ZrCu3S4 (I-42m) | DFT-PBEsol | formation energy -0.66 eV/atom
sodium chromium fluoride NaCrF$_{6}$ (Pnma) | r²SCAN+U+rVV10 | formation energy -2.54 eV/atom
GdScN2 (R-3m) | DFT (r2SCAN) | formation energy -1.90 eV/atom
strontium copper gold oxide SrCu$_{4}$Au$_{3}$O$_{12}$ (Im-3) | DFT (r2SCAN) | formation energy -0.71 eV/atom
NiPd5Au2 (Pbam) | DFT (r2SCAN) | formation energy -0.04 eV/atom
i-MAX Al$_{3}$Mo$_{4}$Sc$_{2}$C$_{3}$ | DFT (r2SCAN) | formation energy -0.46 eV/atom
zirconium nickel germanide ZrNi$_{15}$Ge$_{4}$ (P4/mmm) | DFT (r2SCAN) | formation energy -0.27 eV/atom
AlZnON (Pna2$_{1}$) | DFT (r2SCAN) | formation energy -1.70 eV/atom
Zr-Nb-Rh compound Zr$_{2}$NbRh$_{2}$ (Immm) | BEEF-vdW | formation energy -0.45 eV/atom
CsMnBr2Cl (P4/mmm) | r²SCAN+U+rVV10 | formation energy -1.73 eV/atom
nickel tin telluride NiSn$_{2}$Te$_{3}$ (Cm) | r²SCAN+rVV10 | formation energy -0.24 eV/atom
RbCsAg2Au2P2 (C2) | AM05 | formation energy -0.28 eV/atom
zinc zirconium oxide Zn$_{2}$ZrO$_{4}$ (Imma) | DFT-PBEsol | formation energy -2.27 eV/atom
Ni-Au-In-Bi compound Ni$_{3}$AuInBi (P3m1) | hybrid DFT (HSE06) (remark: doubtful: it includes the strain energy of another functional's geometry) | formation energy -0.02 eV/atom
Ir-In-Ga compound IrInGa (Pnma) | DFT (r2SCAN) | formation energy -0.40 eV/atom
palladium tin selenide Pd$_{5}$SnSe$_{2}$ (I4/mmm) | r²SCAN+rVV10 | formation energy -0.42 eV/atom
PtPd$_{6}$CaSr$_{2}$B$_{2}$ (R-3m) | DFT (r2SCAN) | formation energy -0.67 eV/atom
barium titanium antimonide BaTi$_{2}$Sb$_{2}$ (I4/mmm) | DFT (r2SCAN) | formation energy -0.79 eV/atom
Cd$_{4}$Se$_{2}$STe (Pm) | DFT (r2SCAN) | formation energy -0.71 eV/atom
potassium iron oxide KFeO$_{2}$ (Pbca) | DFT (r2SCAN) | formation energy -1.81 eV/atom [measured: formation enthalpy = -691 kJ/mol (298 K, thermochemical tables)]
strontium iridium nitride Sr$_{3}$IrN$_{3}$ (P6$_{3}$/m) | DFT (r2SCAN) | formation energy -0.66 eV/atom
cesium barium cadmium selenide Cs$_{2}$BaCd$_{2}$Se$_{4}$ (C2/m) | hybrid DFT (HSE06) | formation energy -1.33 eV/atom
Cd2Zn4Se4STe (P1) | PET-MAD-S 1.6 (machine-learned potential) | formation energy -0.80 eV/atom
SrBePO$_{4}$F (Cc) | r²SCAN+rVV10 | formation energy -3.19 eV/atom